Computed values

| Compound | Symmetry | System | Theory | Remark | Result | measured |
|---|---|---|---|---|---|---|
| MgCr₂F₁₂ | P1̄, triclinic | - | r2SCAN+U+rVV10 | - | T_Curie 7.5 K; MFA critical temperature Tc 11 K; Curie–Weiss θ 11 K; bandwidth of the spin-wave dispersion 11 meV; spin wave stiffness D 16 meV Å²; Aex 0.07 pJ/m | - |
| Rb₅AgAs₂ | P6₃/mmc, hexagonal | - | r2SCAN+rVV10 | elastically unstable | stiffness matrix element C11 29.8 GPa; stiffness matrix element C12 14.6 GPa; stiffness matrix element C13 5.6 GPa; stiffness matrix element C33 41.9 GPa; stiffness matrix element C44 -1.0 GPa | - |
| amorphous Si3N4 on Si(001), slab 3 of 3 | - | - | r2SCAN+rVV10 | an idealized interface; not checked against measurements | inverse interfacial capacitance density in the optical limit 6.9 m²/F; EOT adder in the frozen-ion approximation 2.4 Å | - |
| CsPbScCl6 | P312 | - | r2SCAN+rVV10 | - | average QTAIM atomic volume of Cs 39.4 Å^3; average QTAIM atomic volume of Pb 24.5 Å^3; average QTAIM atomic volume of Sc 9.7 Å^3; average QTAIM atomic volume of Cl 34.7 Å^3 | - |
| Ba₈Bi₄O₁₇ | I4mm, tetragonal | - | r2SCAN meta-GGA | - | DOS effective mass md* of the conduction band 1.9 m0; conduction band effective density of states Nc at 300 K 6.6e+19 cm^-3; energy offset of the second conduction band from the first 0.52 eV; hole mass 0.75 m0; density-of-states mass md* for holes 1.3 m0; VB effective density of states at 300 K 3.9e+19 cm^-3 | - |
| Ba₃Sc₂TeO₉ | P6₃mc, hexagonal | - | r2SCAN shifted to the HSE06 gap | - | index of refraction at 589 nm for light polarized perpendicular to the c-axis 1.98; nc(589 nm) 1.97 | - |
| Rb₂NaIrCl₆ | P3̄m1, trigonal | - | r2SCAN+rVV10 | - | modulus of elasticity in shear 6.9 GPa; E 17.7 GPa; Poisson's coefficient ν 0.28; density ρ 3.70 g/cm³; bulk modulus 12.9 GPa; Ranganathan–Ostoja-Starzewski anisotropy index 4.5 | - |
| VRh₅Al₄ | P4/mmm, tetragonal | - | r2SCAN meta-GGA | - | per-atom electron population of the occupied V(3d) states 3.7; centroid of the occupied V 3d PDOS (EF = 0) -2.08 eV; per-atom electron population of the occupied Rh(4d) states 8.5; centroid of the occupied Rh 4d PDOS (EF = 0) -3.40 eV; per-atom electron population of the occupied Al(3p) states 2.1; centroid of the occupied Al 3p PDOS (EF = 0) -4.67 eV | - |
| Rh₂PtSn | P4/mmm, tetragonal | - | N12 | - | lowest zone-centre optic mode frequency (negative when imaginary) 102.9 cm^-1 | - |
| PtSnSe4 | C2/m | holes | r2SCAN with spin–orbit coupling | The undoped crystal's own electrons and holes change the coefficient by 10 μV/K or more up to 10¹⁹ per cm³ at 900 K, and the second set's often at heavier doping and lower temperature too. Those values hang on the gap, and on giving electrons and holes the same relaxation time. r2SCAN usually makes a gap too narrow. HSE06 gives these bands a gap of 0.99 eV | thermoelectric power (TEP) at 900 K with doping of 1e+18 per cubic centimetre 170 μV/K; thermoelectric power (TEP) at 900 K with doping of 1e+19 per cubic centimetre 357 μV/K; thermoelectric power (TEP) at 900 K with doping of 1e+20 per cubic centimetre 203 μV/K; thermoelectric power (TEP) at 900 K with doping of 1e+21 per cubic centimetre 89 μV/K | - |
| C₂H₂₀CuLi₂N₆O₂₂P₆ | P1̄, triclinic | - | r2SCAN+rVV10 | - | formation energy from the elements -1.39 eV per atom | - |
| AuAsOS | P2₁, monoclinic | S-on-As antisite, 2a (0.03, 0.75, 0.59) | r2SCAN with HSE06 band edges | - | zero-phonon energy for electron capture at a centre of charge +1 1.44 eV; classical electron capture barrier for charge state +1 0.08 eV | - |
| cubic LaTiO3 | Pm-3m | - | HSE06 hybrid DFT | - | largest sphere-integrated Ti moment magnitude 0.60 μB | LaTiO3 (Pnma): ordered moment = 0.57 μB (for Ti, at a low temperature, by neutron diffraction, on a powder) |
| film of LaRh(010) on BeO₂H₂(001) | - | - | r2SCAN+rVV10 | - | minimum interfacial distance 2.30 Å; interfacial dipole -0.00310 eV | - |
| HfSnS₃ | Pnma, orthorhombic | Sn-on-S antisite, 4c lattice site at (0.17, 0.25, 0.49) in reduced coordinates | r2SCAN+rVV10 with HSE06 band edges | further charges may be stable | charge-state transition level (3+/4+) referenced to the VBM 0.54 eV; charge-state transition level (3+/4+) under the CBM 1.13 eV; charge-state transition level (2+/3+) referenced to the VBM 0.64 eV; charge-state transition level (2+/3+) under the CBM 1.03 eV; charge-state transition level (+/2+) referenced to the VBM 0.85 eV; charge-state transition level (+/2+) under the CBM 0.82 eV | - |
| Sr₂MgBiSb | Cmc2₁, orthorhombic | n-type carriers | HSE06 with spin–orbit coupling | - | (PF/τ)_max (300 K, abs(S) ≥ 100 μV/K) 3.6 ×10¹⁰ W/(m K² s); (PF/τ)_max (600 K, abs(S) ≥ 100 μV/K) 9.8 ×10¹⁰ W/(m K² s); (PF/τ)_max (900 K, abs(S) ≥ 100 μV/K) 20 ×10¹⁰ W/(m K² s) | - |